Computed values

CrMn2Pt (space group I4/mmm) was studied in r²SCAN, where its total magnetic moment per atom equals 1.12 μB/atom.
Within r²SCAN, tetragonal Ca2MgSi2 (space group P4/mbm) is found to have a total magnetic moment per atom of 0.10 μB/atom.
Within HSE06 + spin-orbit coupling, n-type conduction in monoclinic Zn2VO3(PO4) (space group Cm) (remark: The electrons are so heavy that they may hop rather than move in bands, which the calculation assumes) is found to have a thermoelectric power (TEP) at 900 K with doping of 1e+18 per cubic centimetre of -823 uV/K, a thermoelectric power (TEP) at 900 K with doping of 1e+19 per cubic centimetre of -624 uV/K, a thermoelectric power (TEP) at 900 K with doping of 1e+20 per cubic centimetre of -426 uV/K and a thermoelectric power (TEP) at 900 K with doping of 1e+21 per cubic centimetre of -229 uV/K.
Experiment gives YVO4 (I41/amd) a thermal conductivity of 8.9 W/(m K) (in the basal plane, 295 K, quasi-one-dimensional flash method) and a thermal conductivity of 12.1 W/(m K) (along c, 295 K, quasi-one-dimensional flash method). Within r²SCAN, scheelite-type yttrium orthovanadate (space group I41/a) (T = 300 K) is found to have a lattice thermal conductivity along the a axis of 7.7 W/(m·K), a b-direction phonon thermal conductivity k_ph of 7.7 W/(m·K) and a lattice thermal conductivity along [001] of 6.3 W/(m·K).
Within r²SCAN, cubic ScW (space group Fd-3m) is found to have a calculated band gap E_g of 0.00 eV.
When PdCoO2 (R-3m) is measured, the resistivity is 3.05 μΩ cm (in the basal plane, 295 K, ion-beam-patterned bars). delafossite PdCoO2 was studied in r²SCAN, where its ρ(300 K) equals 4.8 μΩ-cm.
Within r²SCAN, tetragonal VPt4 (space group I4/m) is found to have a V 3d orbital occupancy per atom of 3.8, a centre of gravity of the occupied V 3d states with respect to the Fermi energy of -2.14 eV, a Pt 5d orbital occupancy per atom of 8.9 and a centre of gravity of the occupied Pt 5d states with respect to the Fermi energy of -3.65 eV.
Within r²SCAN, iridarsenite (iridium diarsenide) is found to have a highest polar LO phonon frequency of 304 cm-1.
hexagonal K3As(10-10)/tetragonal CuInSe2(103) was studied in r²SCAN+rVV10 with HSE06 band edges, where its valence band discontinuity ΔE_v (positive if higher in the film) equals 0.510 eV and its conduction band discontinuity ΔE_c (positive if higher in the film) equals 0.497 eV.
Within r²SCAN+rVV10, orthorhombic Ti3B4(001) on a cubic CdSe(110) substrate is found to have a smallest cross-interface atomic separation of 2.61 Å and an interface dipole potential of -0.688 eV.
tetragonal MoO2F (space group P4/mbm) was studied in r²SCAN+rVV10, where its ρ equals 4.34 g/cm3, its energy above the convex hull of competing phases equals 104 meV atom⁻¹, its cohesive energy of the solid equals 5.41 eV/atom and its electronic DOS g(E_F) equals 0.36 per eV per atom.
Within r²SCAN, tetragonal Sr2Ag4In3Ga (space group P-4m2) is found to have a worst-axis ρ_0λ of 22.3 ×10⁻¹⁶ Ω m².
Within GGA-PBEsol, monoclinic Sc6YGaN8 (space group C2) (remark: doubtful: the gap is so narrow that the bands may be inverted) is found to have an effective mass of electrons of 0.21 m₀.
triclinic Bi4Ta2O11 (space group P-1) was studied in r²SCAN+rVV10, where its bulk modulus K equals 95 GPa.
In2BiSb (space group I-42d) was studied in r²SCAN+rVV10, where its In RMS displacement per axis at 298 K equals 0.144 Å, its Bi RMS displacement per axis at 298 K equals 0.135 Å and its Sb RMS displacement per axis at 298 K equals 0.128 Å.
Within PBEsol+DMFT at 600 K with no U on the anions, tetragonal Na4RuO4 (space group I4/m) (double counting: following, bands: pbesol, kelvin: 600) is found to have a magnetic-ion character at the poorer band edge in DMFT, set to 0 if gapless or if a wide band determines the gap of 0.00 %.